monoclinic SbAs₃Te₆ in P2₁/m, No. 11 ((001) in-plane biaxial strain of +2.4%) was studied in DFT (PBEsol) (remark: doubtful: it relaxed to a cell whose proportions differ from the given one's by over 8%), where its average volume per atom equals 30 Å³ per atom. When NaGdS2 (R-3m) is measured, the volume is 23.27 Å³/atom (diffraction). Within r2SCAN meta-GGA, rhombohedral NaGdS₂ in R3̄m, No. 166 is found to have an average volume per atom of 23 Å³ per atom. KPaO3 in Pm-3m was studied in r2SCAN meta-GGA, where its average volume per atom equals 17 Å³ per atom. Within r2SCAN meta-GGA, monoclinic PbGe₃Se₄ in Pm, No. 6 is found to have an average volume per atom of 26 Å³ per atom. Experimentally, TiO2 (P42/mnm) has a volume of 10.38 Å³/atom (diffraction). TiO2-II in Pbcn was studied in r2SCAN+U, where its average volume per atom equals 10 Å³ per atom. Mg3Rh2H12 in Pn-3 was studied in r2SCAN meta-GGA, where its average volume per atom equals 8 Å³ per atom. When unstrained NiGe (Pnma) is measured, the volume is 13.40 Å³/atom (diffraction). Within r2SCAN meta-GGA, MnP-type NiGe (-1% uniaxial strain parallel to [001]) is found to have an average volume per atom of 13 Å³ per atom. monoclinic Mg₂SnZnO₄ in P2/m, No. 10 (at 16 gigapascals) was studied in DFT (PBEsol), where its average volume per atom equals 10 Å³ per atom.